{"compound": "PtCu5", "space_group": "C2/m", "method": "vdW-DF", "electronic DOS in a window of about ±0.2 eV centered on the Fermi energy [states/eV per atom]": 0.303}
{"compound": "2Ha-TaSe2", "method": "HSE06+D3(BJ)", "electronic DOS in a window of about ±0.2 eV centered on the Fermi energy [states/eV per atom]": 0.647}
{"compound": "Zr5Se4", "space_group": "I4/m", "method": "BEEF-vdW", "electronic DOS in a window of about ±0.2 eV centered on the Fermi energy [states/eV per atom]": 0.677}
{"compound": "LaZn2AlGe", "space_group": "Imm2", "method": "hybrid DFT (HSE06)", "electronic DOS in a window of about ±0.2 eV centered on the Fermi energy [states/eV per atom]": 0.240}
{"compound": "PbRh2S6", "space_group": "P-31m", "method": "DFT-PBEsol", "electronic DOS in a window of about ±0.2 eV centered on the Fermi energy [states/eV per atom]": 0.522, "G_H [GPa]": 30.22, "E_VRH [GPa]": 81.51, "c11 [GPa]": 148.0, "c12 [GPa]": 96.21, "c13 [GPa]": 61.19}
{"compound": "NiAuPb2", "space_group": "P-3m1", "method": "DFT-PBEsol", "electronic DOS in a window of about ±0.2 eV centered on the Fermi energy [states/eV per atom]": 0.567, "⟨v_F⟩ [10⁵ m/s]": 6.760}
{"compound": "Nb3W3Mo2", "space_group": "Cmm2", "method": "N12", "electronic DOS in a window of about ±0.2 eV centered on the Fermi energy [states/eV per atom]": 0.599}
{"compound": "NiCuIn4", "space_group": "P4/mmm", "system": "at 6 GPa", "method": "DFT (r2SCAN)", "electronic DOS in a window of about ±0.2 eV centered on the Fermi energy [states/eV per atom]": 0.317}
{"compound": "Sc2CuGa3", "space_group": "P3m1", "system": "on the lattice of Sc2AuGa3", "method": "SOGGA", "electronic DOS in a window of about ±0.2 eV centered on the Fermi energy [states/eV per atom]": 0.301}
{"compound": "TaRh2", "space_group": "Cmmm", "system": "(100) surface, 5.8 Å film", "method": "DFT-PBEsol", "electronic DOS in a window of about ±0.2 eV centered on the Fermi energy [states/eV per atom]": 0.678}
{"compound": "Ni5AgSe", "space_group": "P4/mmm", "system": "on the lattice of Pd5AgSe", "method": "r²SCAN+rVV10", "electronic DOS in a window of about ±0.2 eV centered on the Fermi energy [states/eV per atom]": 1.534}
{"compound": "SrIr2Si2", "space_group": "I4/mmm", "system": "+3% uniaxial strain along [100], other dimensions held", "method": "hybrid DFT (HSE06)", "electronic DOS in a window of about ±0.2 eV centered on the Fermi energy [states/eV per atom]": 0.199}
{"compound": "Ta6Nb5", "space_group": "C2/m", "system": "(100) surface, 5.9 Å film", "method": "DFT (r2SCAN)", "electronic DOS in a window of about ±0.2 eV centered on the Fermi energy [states/eV per atom]": 1.198}
{"compound": "TiPt2Al", "space_group": "P4/mmm", "system": "-2% biaxial strain in the (001) plane", "method": "DFT (r2SCAN)", "electronic DOS in a window of about ±0.2 eV centered on the Fermi energy [states/eV per atom]": 0.520, "⟨v_F⟩ [10⁵ m/s]": 4.424, "average in-plane stress (tensile positive) [GPa]": -4.558}
{"compound": "Pb2FeTaO6", "space_group": "P4/mmm", "method": "OFR2", "remark": "not the ground state", "electronic DOS in a window of about ±0.2 eV centered on the Fermi energy [states/eV per atom]": 0.250, "near-E_F spin polarization [%]": -52.31, "maximum atom-resolved spin moment [μB]": 3.614, "measured": "Pb2FeTaO6 (alloy, R3m): ordered moment 3.08 μB (for Fe, 10 K, neutron powder diffraction)"}
{"compound": "HfTaVC2", "space_group": "R3m", "method": "HSE03", "electronic DOS in a window of about ±0.2 eV centered on the Fermi energy [states/eV per atom]": 0.406}
{"compound": "LaRhAs", "space_group": "I41md", "system": "-2.25% biaxial strain in the (001) plane", "method": "SOGGA", "electronic DOS in a window of about ±0.2 eV centered on the Fermi energy [states/eV per atom]": 0.503, "total energy per atom referenced to zero strain [meV/atom]": 7.252, "average in-plane stress (tensile positive) [GPa]": -2.494}
{"compound": "Mg3GaN3", "space_group": "P4/mmm", "method": "DFT (r2SCAN)", "electronic DOS in a window of about ±0.2 eV centered on the Fermi energy [states/eV per atom]": 0.263}
{"compound": "Eu2CuZn", "space_group": "R3m", "method": "rVV10+SOC", "electronic DOS in a window of about ±0.2 eV centered on the Fermi energy [states/eV per atom]": 2.001, "maximum atom-resolved spin moment [μB]": 6.581, "largest absolute orbital contribution to an atom's magnetic moment [μB]": 0.313}
{"compound": "Pt3TaTeSe7", "space_group": "Pm", "system": "sheet, 1 layer", "method": "HSE06+D3(BJ)", "electronic DOS in a window of about ±0.2 eV centered on the Fermi energy [states/eV per atom]": 0.260}
{"compound": "BaZn3Si", "space_group": "P4/nmm", "method": "PBEsol+SOC", "electronic DOS in a window of about ±0.2 eV centered on the Fermi energy [states/eV per atom]": 0.454}
{"compound": "Ta2IrO6", "space_group": "P-3m1", "method": "hybrid DFT (HSE06)", "electronic DOS in a window of about ±0.2 eV centered on the Fermi energy [states/eV per atom]": 0.261, "G_H [GPa]": 114.6, "E_VRH [GPa]": 303.3, "c11 [GPa]": 466.3, "c12 [GPa]": 206.7, "c13 [GPa]": 208.6}
{"compound": "A15 Nb3Ge", "space_group": "Pm-3n", "system": "-1.5% uniaxial strain along [001]", "method": "WC", "electronic DOS in a window of about ±0.2 eV centered on the Fermi energy [states/eV per atom]": 1.357, "total energy per atom referenced to zero strain [meV/atom]": 2.113, "uniaxial stress (tension positive) [GPa]": -3.590}
{"compound": "HfIr2Ga", "space_group": "I4/mmm", "method": "DFT (r2SCAN)", "electronic DOS in a window of about ±0.2 eV centered on the Fermi energy [states/eV per atom]": 0.206, "⟨v_F⟩ [10⁵ m/s]": 9.364}